Reported measurements

Q: What cell volume has been measured for ZnH14C6N2Cl2O2 (P-1, Z = 2, 150 K, diffraction)?
A: 601.7 Å³, or 11.14 Å³ per atom.

Task: give the experimental result for As3H5O10 (P-1, 18 atoms per cell, diffraction).
Answer: cell volume 185.1 Å³, or 10.29 Å³ per atom

Task: give the experimental result for H4C6BrClO (P21/c, 52 atoms per cell, 150 K, diffraction).
Answer: cell volume 678.8 Å³, or 13.05 Å³ per atom

Task: give the experimental result for Ca3BiN (Pm-3m, 5 atoms per cell, diffraction).
Answer: cell volume 116.8 Å³, or 23.36 Å³ per atom

Q: What cell volume has been measured for TaS2 (2H(a), P63/mmc, Z = 2)?
A: 115.2 Å³, or 19.19 Å³ per atom.

Q: What cell volume has been measured for Ca(FeSb3)4 (Im-3, Z = 2, powder, 3 K, diffraction)?
A: 763.6 Å³, or 22.46 Å³ per atom.

Q: What cell volume has been measured for CsNb2BiO7 (Pmc21, Z = 2, 295 K, powder XRD)?
A: 338.9 Å³, or 15.40 Å³ per atom.

Q: What cell volume has been measured for Cr3Ge (A15, Pm-3n, Z = 2)?
A: 98.94 Å³, or 12.37 Å³ per atom.

Q: What cell volume has been measured for CeRh2As2 (tetragonal CaBe2Ge2-type, P4/nmm, Z = 2, 294 K, powder x-ray diffraction with LaB6 standard)?
A: 180.7 Å³, or 18.07 Å³ per atom.

Task: give the experimental result for KMnF4 (P21/c, Z = 4, diffraction).
Answer: cell volume 341.6 Å³, or 14.23 Å³ per atom

Q: What cell volume has been measured for Fe2SiO4 (Pnma, Z = 4, diffraction)?
A: 308.2 Å³, or 11.01 Å³ per atom.

Q: What cell volume has been measured for SrTaO2N (tetragonal perovskite, I4/mcm, Z = 4)?
A: 261.9 Å³, or 13.10 Å³ per atom.